Computed values

At the PBEsol level, cubic barium vanadium sulfide BaVS3 (space group Pm-3m) (pressure: 6 GPa) shows a lattice constant a of 4.579 Å, a density of 4.921 g/cm³, a mean distance to the nearest neighbour of 2.479 Å, a shortest distance from V to its first shell of neighbours of 2.289 Å, a longest distance from V to its first shell of neighbours of 2.289 Å and a change in volume of -5.834 %. In the lab, BaVS3 (hexagonal, P63/mmc) at ambient pressure shows a density of 4.28 g/cm³ (X-ray diffraction). At the r²SCAN level, rhombohedral Ca4Ni4Si3Ge (space group R3) shows a lattice constant a of 8.671 Å, a lattice constant c of 10.59 Å, a density of 3.988 g/cm³, a mean distance to the nearest neighbour of 2.451 Å, a shortest distance from Ca to its first shell of neighbours of 2.945 Å and a longest distance from Ca to its first shell of neighbours of 3.763 Å. At the r²SCAN level, Al (space group Im-3m) (at 5 GPa) shows a lattice constant a of 3.128 Å, a density of 2.929 g/cm³, a mean distance to the nearest neighbour of 2.709 Å and a shortest distance from Al to another atom of 2.709 Å. Experiment gives Al (Fm-3m) at ambient pressure a density of 2.7 g/cm³ (cast). At the HSE06+D3 level, orthorhombic yttrium nickel silicide YNiSi3 (space group Cmmm) shows a lattice constant a of 3.854 Å, a lattice constant b of 20.700 Å and a lattice constant c of 3.869 Å. Measurements on it find a = 3.93, b = 21.021, c = 3.96 Å (single crystal, single-crystal X-ray diffraction, on the paper's own axes). According to r²SCAN, trigonal hafnium zirconium bismuth phosphide Hf3ZrBi2P2 (space group P3m1) has a lattice constant a of 3.844 Å and a lattice constant c of 13.40 Å. According to r²SCAN, hexagonal palladium boride Pd3B (space group P6_322) has a lattice constant a of 5.041 Å, a lattice constant c of 4.844 Å, a density of 10.28 g/cm³, a mean distance to the nearest neighbour of 2.094 Å and a mean distance from B to its 6 nearest neighbours of 2.094 Å. As measured, Pd3B (Pnma) has a density of 10.925 g/cm³ (X-ray). According to r²SCAN, cubic tungsten nitride WN2 (space group Fd-3m) has a lattice constant a of 8.504 Å, a density of 4.577 g/cm³ and a mean distance to the nearest neighbour of 1.841 Å. Experiment gives WN2 (hexagonal) a density of 7700 kg/m³. According to HSE06+D3, trigonal Ga4Al4Se7S (space group P3m1) (biaxial ε_∥ = +1.5%, (0001) plane) has a lattice constant a of 3.782 Å, a lattice constant c of 32.73 Å, a density of 3.981 g/cm³, a mean distance to the nearest neighbour of 2.449 Å, a shortest distance from Ga to its first shell of neighbours of 2.388 Å and a longest distance from Ga to its first shell of neighbours of 2.496 Å. According to r²SCAN, orthorhombic indium sulfide InS (space group Pnnm) has a lattice constant a of 4.715 Å, a lattice constant b of 10.65 Å, a lattice constant c of 3.962 Å, a density of 4.903 g/cm³, a mean distance to the nearest neighbour of 2.525 Å and a shortest distance from S to its first shell of neighbours of 2.525 Å. Measurements on it find a = 4.443, b = 10.642, c = 3.94 Å (diffraction, on the paper's own axes) and a density of 5.18 g/cm³. According to r²SCAN, silver on the iridium site (site 2 of 3) in orthorhombic V-Ir compound V3Ir5 (space group Amm2) (substituted fraction x = 1/20) has a lattice constant a of 4.337 Å, a lattice constant b of 5.435 Å, a lattice constant c of 9.366 Å, a mean distance from the doped site to its 12 nearest neighbours of 2.748 Å and a change in volume per atom of 0.567 %. According to r²SCAN, NaAlPH (space group Cmc21) has a lattice constant a of 3.853 Å, a lattice constant b of 6.671 Å, a lattice constant c of 10.72 Å, a density of 1.976 g/cm³, a mean distance to the nearest neighbour of 2.017 Å and a mean distance from Al to its nearest neighbour of 1.662 Å. At the PBEsol level, erbium on the lead site in scrutinyite (PbO2) (substituted fraction x = 1/16) shows a lattice constant a of 5.086 Å, a lattice constant b of 5.903 Å, a lattice constant c of 5.470 Å, a mean distance from the doped site to its 6 nearest neighbours of 2.185 Å and a change in volume per atom of -0.230 %. According to HSE06, germanium on the oxygen site (next to 3 Al) in CaTi2O4-type MgAl2O4 (substituted fraction x = 1/24) has a lattice constant a of 2.835 Å, a lattice constant b of 9.322 Å, a lattice constant c of 9.659 Å, a mean distance from the doped site to its 3 nearest neighbours of 2.326 Å and a change in volume per atom of 7.403 %. At the r²SCAN level, ZnHg2SSe2 (space group P3m1) (at 6 GPa) shows a lattice constant a of 3.797 Å, a lattice constant c of 9.519 Å, a density of 9.172 g/cm³, a mean distance to the nearest neighbour of 2.666 Å, a shortest distance from Hg to its first shell of neighbours of 2.746 Å and a longest distance from Hg to its first shell of neighbours of 2.798 Å. At the HSE06+D3 level, monoclinic ScSb3Se4TeS (space group Pm) shows a lattice constant a of 7.025 Å, a lattice constant b of 3.968 Å, a lattice constant c of 10.15 Å, a density of 5.336 g/cm³, a mean distance to the nearest neighbour of 2.671 Å and a β of the conventional cell of 103.1 °. At the r²SCAN level, germanium on the antimony site (site 2 of 2) in rhombohedral Al2PSb (space group R3m) (substituted fraction x = 1/8) shows a lattice constant a of 4.079 Å, a lattice constant c of 40.58 Å, a mean distance from the doped site to its 4 nearest neighbours of 2.440 Å and a change in volume per atom of -1.642 %. At the r²SCAN level, orthorhombic indium aluminum nitride InAl2N3 (space group Imm2) (biaxial ε_∥ = +3.6%, (001) plane) shows a lattice constant a of 3.327 Å, a lattice constant b of 10.07 Å, a lattice constant c of 4.379 Å, a density of 4.774 g/cm³, a mean distance to the nearest neighbour of 1.948 Å and a shortest distance from Al to its first shell of neighbours of 1.906 Å. According to r²SCAN, platinum on the gold site in rhombohedral Ca-Au-Ag-In compound Ca4AuAg2In (space group R-3m) (substituted fraction x = 1/4) has a lattice constant a of 5.230 Å, a lattice constant c of 25.46 Å, a mean distance from the doped site to its 8 nearest neighbours of 3.071 Å and a change in volume per atom of -0.768 %. According to r²SCAN, CsH6AsC2Se2 (space group C2/c) has a lattice constant a of 9.956 Å, a lattice constant b of 10.15 Å and a lattice constant c of 9.810 Å. At the r²SCAN level, In2AlPAs2 (space group Pm) (-1% uniaxial strain along [001]) shows a lattice constant a of 7.228 Å, a lattice constant b of 4.175 Å, a lattice constant c of 10.12 Å, a density of 4.755 g/cm³, a mean distance to the nearest neighbour of 2.496 Å and a shortest distance from Al to its first shell of neighbours of 2.352 Å. At the r²SCAN level, orthorhombic Cu2ZnSnS2Te2 (space group Fmm2) shows a lattice constant a of 8.076 Å, a lattice constant b of 8.232 Å, a lattice constant c of 11.56 Å, a density of 5.450 g/cm³, a mean distance to the nearest neighbour of 2.418 Å and a shortest distance from Zn to its first shell of neighbours of 2.393 Å. At the r²SCAN level, rhombohedral Al5P4Sb (space group R3m) shows a lattice constant a of 3.963 Å, a lattice constant c of 48.75 Å, a density of 2.860 g/cm³, a mean distance to the nearest neighbour of 2.392 Å, a shortest distance from Sb to its first shell of neighbours of 2.552 Å and a longest distance from Sb to its first shell of neighbours of 2.650 Å. At the r²SCAN level, tetragonal CdGeN2 (space group I-42d) (biaxial ε_∥ = +0.8%, (001) plane) shows a lattice constant a of 4.972 Å, a lattice constant c of 8.534 Å, a density of 6.708 g/cm³, a mean distance to the nearest neighbour of 1.971 Å, a shortest distance from N to its first shell of neighbours of 1.867 Å and a longest distance from N to its first shell of neighbours of 1.867 Å. According to r²SCAN, rhombohedral silver indium selenide AgInSe2 (space group R-3m) has a lattice constant a of 3.965 Å and a lattice constant c of 19.89 Å. Measurements on it find a = 3.947, c = 19.884 Å (α-NaFeO2 type, 300 K, metastable high-pressure phase at 1 bar).